DFT results

Calculations on Zr6VTe2 [P-62m] with r2SCAN yield a relative change in magnetic moment per unit volumetric strain, (dM/M)/(dV/V) of 3.41 and a bulk modulus of elasticity of 106 GPa.

With r2SCAN, we obtain for Sr2Eu(PO4)2 [R-3m] a magnitude of the Eu quadrupole coupling constant of 501 MHz, a highest Eu NQR frequency of 150 MHz, an EFG V_zz (P) of -0.92 ×10²¹ V/m² and a phosphorus electric field gradient (EFG) asymmetry parameter of 0.00.

Calculations on Se at the O position (Se_O) in anatase TiO2 [I41/amd] with r2SCAN with HSE06 band edges (remark: further charges may be stable) yield a zero-phonon line (ZPL) for hole capture at q = +2 of 1.90 eV, a relaxation energy E_rel (hole capture, initial charge +2) of 1.10 eV, a peak photon energy emitted if hole capture by the +2 charge state is radiative of 0.80 eV and a spectral width of the emission at room temperature (h⁺ capture, initial q = +2) of 0.63 eV.

With r2SCAN+rVV10 with HSE06 band edges, we obtain for an AlInP2(100) [zincblende (110)]/zinc selenide (110) heterostructure a valence-band edge of AlInP2 above that of ZnSe of 0.39 eV and a conduction-band edge of AlInP2 above that of ZnSe of 0.23 eV.

With AM05, we obtain for rock-salt InTe an E_form of -0.3 eV/atom. Experimentally, InTe (I4/mcm) has a formation enthalpy of -71.2 kJ/mol (298.15 K, direct synthesis in a calorimetric bomb).

Calculations on Mn6O7F5 [Cm] with r2SCAN+U yield a spacing between the uppermost valence band and the next one of like spin of 0.00 eV.

With r2SCAN, we obtain for PdNi3Au3In3 [P3m1] (-2.4% biaxial strain in the (0001) plane, other dimensions held) a density of electronic states g(E) within roughly 0.2 eV on either side of the Fermi level of 0.465 states/eV per atom and an average in-plane normal stress (+ tensile, − compressive) of -8.062 GPa.

With GFN1-xTB (tight binding), we obtain for In3BN4 [P-43m] a minimum optical phonon frequency ω_min at the Γ point (imaginary modes negative) of 100.3 cm-1.

With r2SCAN, we obtain for the (110) facet of AuZnGe [F-43m] (10.7-Å-thick slab) a surface formation energy of 0.8 J/m^2.

Calculations on Ba3BiSc2O9 [P-3m1] with r2SCAN yield a Drude plasma frequency of 1.29 eV, a root-mean-square Fermi velocity of 1.71 ×10⁵ m/s, a figure of merit ρ_0λ of 53.6 ×10⁻¹⁶ Ω m², a lowest Drude plasma frequency of 0.93 eV, a largest principal plasma frequency of 1.44 eV and a ρλ product along the best axis of 43.8 ×10⁻¹⁶ Ω m².

With r2SCAN, we obtain for Na2CdSiO4 [I-4] a density-of-states mass of conduction electrons of 0.44 m₀, a CB effective density of states at room temperature of 7.3e+18 cm⁻³, an energy difference between the first and second conduction bands of 4.31 eV, a m_h* of 4.6 m₀, a valence band DOS mass of 7.7 m₀ and a N_v at room temperature of 5.4e+20 cm⁻³.

Calculations on Au3Al [C2/m] with r2SCAN yield a CIELAB lightness L* of 83, a CIE a* of 4, a CIELAB b* (+ yellow, − blue) of 3 and a chroma (C*_ab) of 5.

Calculations on copper dialuminide (101) deposited on AlGaAs2(100) [zincblende (110)] with r2SCAN+rVV10 yield a shortest interatomic distance across the interface of 2.41 Å and an interface dipole Δ of 0.182 eV.

Calculations on RbGd2CuSe4 [Cmcm] with r2SCAN+rVV10 yield a G of 27.8 GPa, an E-modulus of 70.5 GPa, a Poisson ratio of 0.27, a D_calc of 6.12 g cm⁻³, a bulk modulus of elasticity of 50.4 GPa and an elastic anisotropy (universal index) of 0.44.

With MACE-MPA-0 (machine-learned potential), we obtain for Na2SnTeO6 [R-3] (remark: without LO-TO splitting) a highest-frequency Γ mode without LO–TO splitting of 739 cm-1.

With r2SCAN, we obtain for Hf3Pd4Si4 [Immm] an E_form of -0.9 eV/atom.

With r2SCAN+U, we obtain for CoPO4 [Pc] a ΔE_hull of 74 meV/atom and a D_calc of 2.97 g cm⁻³.

With HSE06, we obtain for Ba2CrSbO6 [Fm-3m] a maximum magnitude of the atomic-sphere moment μ(Cr) of 2.49 μ_B.

With r2SCAN, we obtain for HfTa5Mn6 [Cmmm] an E_form of -0.1 eV/atom.

Calculations on SrBi [P4/mmm] with r2SCAN+rVV10 yield an ε_2 at 3 eV excluding the intraband (Drude) term of 4.0 and an ε_2 at 5 eV excluding the intraband (Drude) term of 8.3.

With r2SCAN+U, we obtain for Rb3NaMn2O8 [P-3m1] a N_v at room temperature of 1.7e+20 cm⁻³, a spacing between the uppermost valence band and the next one of like spin of 0.03 eV and an energy separation between the spin-up and spin-down valence-band maxima of 1.49 eV.

Calculations on C7H7BrN2S [P-1] with DD-RSH-CAM yield a computed energy band gap of 6.1 eV.

Calculations on Tl2PaI4Br2 [C2/m] with r2SCAN+rVV10 yield a net magnetization of 0.033 T.

With r2SCAN+rVV10 with HSE06 band edges, we obtain for interstitial Mg (Mg_i) in ordered Mg0.5Zn0.5Se [P3m1] (at the chemical potential limit most favorable to the defect) (remark: further charges may be stable) a defect formation enthalpy with the Fermi energy at midgap of 1.05 eV.